Simulation summary

crystal  space group  method  result  experimental value
ScPdGe  P-62m  r2SCAN  ΔSC 0.40 meV; relative width of the superconducting gap distribution 31 %; λL 67 nm; ξ 120 nm; Sommerfeld constant γ including the electron-phonon factor (1 + λ) 7.4 mJ/(K² mol of formula units); total density of states at EF (spin up + spin down) 0.65 per eV per atom  Sommerfeld coefficient = 6.39 mJ/(mol K²) (from 1 to 5 K, from the heat capacity, on a polycrystal)
LaAl2Ge2  P-3m1  r2SCAN  ΔSC 0.025 meV; λL 53 nm; ξ 4300 nm; Sommerfeld constant γ including the electron-phonon factor (1 + λ) 5.7 mJ/(K² mol of formula units); total density of states at EF (spin up + spin down) 0.35 per eV per atom; ωp 4.4 eV  Sommerfeld coefficient = 5 mJ/(mol K²) (below about 8 K, from the heat capacity)
1T-CoTe2  -  r2SCAN  ΔSC 0.11 meV; λL 55 nm; ξ 780 nm; Sommerfeld constant γ including the electron-phonon factor (1 + λ) 4.8 mJ/(K² mol of formula units); total density of states at EF (spin up + spin down) 0.45 per eV per atom; ωp 4.4 eV  CoTe2 (Pnnm): Sommerfeld coefficient = 12.45 mJ/(mol K²) (below 7 K, from the heat capacity, on a single crystal)
alpha-Ti  P6_3/mmc  r2SCAN  ΔSC 0.33 meV; relative width of the superconducting gap distribution 62 %; λL 63 nm; ξ 150 nm; Sommerfeld constant γ including the electron-phonon factor (1 + λ) 2.9 mJ/(K² mol of formula units); total density of states at EF (spin up + spin down) 0.78 per eV per atom  Sommerfeld coefficient = 3.47 mJ/(mol K²) (low-temperature calorimetry)
filled skutterudite LaPt4Ge12  -  r2SCAN  ΔSC 2.1 meV; relative width of the superconducting gap distribution 11 %; λL 81 nm; ξ 17 nm; Sommerfeld constant γ including the electron-phonon factor (1 + λ) 64 mJ/(K² mol of formula units); total density of states at EF (spin up + spin down) 0.71 per eV per atom  Sommerfeld coefficient = 76 mJ/(mol K²) (filled skutterudite, specific heat)
PdBi  P6_3/mmc  PBEsol+SOC  ΔSC 0.055 meV; λL 40 nm; ξ 2100 nm; Sommerfeld constant γ including the electron-phonon factor (1 + λ) 3.5 mJ/(K² mol of formula units); total density of states at EF (spin up + spin down) 0.50 per eV per atom; ωp 6.0 eV  PdBi (α, P21): Sommerfeld coefficient = 4 mJ/(mol K²) (single crystal)
LaNi2P2  I4/mmm  r2SCAN  ΔSC 0.72 meV; relative width of the superconducting gap distribution 70 %; λL 58 nm; ξ 75 nm; Sommerfeld constant γ including the electron-phonon factor (1 + λ) 12 mJ/(K² mol of formula units); total density of states at EF (spin up + spin down) 0.61 per eV per atom  Sommerfeld coefficient = 7.4 mJ/(mol K²) (at low temperatures, from the heat capacity, on a polycrystal)